RPA@r²SCAN run on cubic ZrNb (No. 221) finished: formation enthalpy = 0.14 eV/atom
LAK run on GdRh (Pm-3m) finished: formation enthalpy = -0.78 eV/atom [measured: formation enthalpy = -0.7504 eV/atom (powder, direct synthesis calorimetry)]
DFT-r2SCAN run on tetragonal Co4IrGa8 (No. 123) finished: formation enthalpy = -0.23 eV/atom
r²SCAN+rVV10 run on triclinic ScIrSbTe5 (No. 1) finished: formation enthalpy = -0.53 eV/atom